Calculated properties

formula	space group	measured	functional	remark	formation energy from the elements [eV/atom]
CsF4	P21/c, no. 14	-	r2SCAN meta-GGA	-	-1.26
Cu3SrGe2	C2/m, no. 12	-	r2SCAN+D3(BJ)-ATM	doubtful: it includes the strain energy of another functional's geometry	-0.29
TaLaCa2O6	R-3, no. 148	-	HSE06 hybrid DFT	doubtful: it includes the strain energy of another functional's geometry	-3.23
SnNa2SbI	R3m, no. 160	-	HSE06+D3	-	-0.72
CuRb2BrCl3	Aea2, no. 41	-	r2SCAN+rVV10	-	-1.61
PNO	P32, no. 145	PNO (alloy, I-42d): formation enthalpy = -371.7 kJ/mol (298 K, high-temperature solution calorimetry in sodium molybdate melt)	MACE-MPA-0 (machine-learned potential)	-	-1.23
NpBa2NaO6	Fm-3m, no. 225	-	r2SCAN meta-GGA	-	-2.90
Ir4Fe3Si	I4/mmm, no. 139	-	OFR2	doubtful: it includes the strain energy of another functional's geometry	-0.22
AgNi9Fe2	P4/mmm, no. 123	-	r2SCAN meta-GGA	-	0.00
Y4Pt3Si	Pmm2	-	r2SCAN meta-GGA	-	-1.22
SnYSrSb3	P-3m1, no. 164	-	r2SCAN meta-GGA	-	-0.78
SnNi2Gd	P63/mmc, no. 194	-	r2SCAN meta-GGA	-	-0.47
PdRh4La6	I-42m, no. 121	-	r2SCAN meta-GGA	-	-0.68
YCo3Ga2	P6/mmm	-	r2SCAN meta-GGA	-	-0.31
Ni2SrBaO6	P-6m2, no. 187	-	r2SCAN+U	-	-1.85
Ni9Pt2Mn	P-3m1, no. 164	-	SOGGA11	-	-0.12
Mo2TiS2Se4	P3m1, no. 156	-	rev-vdW-DF2	-	-0.89
Al8YSc3	P3m1, no. 156	-	HSE06 hybrid DFT	doubtful: it includes the strain energy of another functional's geometry	-0.53
petzite AuAg3Te2	-	-	r2SCAN+rVV10	-	-0.08
Zn9Ag2Ca	R-3m, no. 166	-	r2SCAN meta-GGA	-	-0.16
CuPd9Co2	P4/mmm, no. 123	-	r2SCAN meta-GGA	-	-0.01
ScCuBaSe3	Cmcm, no. 63	-	r2SCAN meta-GGA	-	-1.74
Al5PSb4	I-4, no. 82	-	SCAN	doubtful: it includes the strain energy of another functional's geometry	-0.31
AgBa4Te3	Pmmm, no. 47	-	r2SCAN+rVV10	-	-1.55
Ta2ZrHfSe8	C2/m, no. 12	-	r2SCAN meta-GGA	doubtful: it includes the strain energy of another functional's geometry	-1.20
NbTiAs	P4/nmm, no. 129	-	MS-PBEl	doubtful: it includes the strain energy of another functional's geometry	-0.70
CuAuLaCa	F-43m, no. 216	-	GGA-PBEsol	-	-0.43
ZrHfO4	P21/c, no. 14	-	PBE0	-	-3.59
Pd12Au6Sn	R-3	-	r2SCAN meta-GGA	-	-0.19
EuNaSiO4	Pnma, no. 62	-	r2SCAN meta-GGA	-	-2.94
In4NP2Sb	P-4m2, no. 115	-	GGA-PBEsol	-	0.03
Sr2Sb	I4/mmm	-	r2SCAN+rVV10	-	-1.06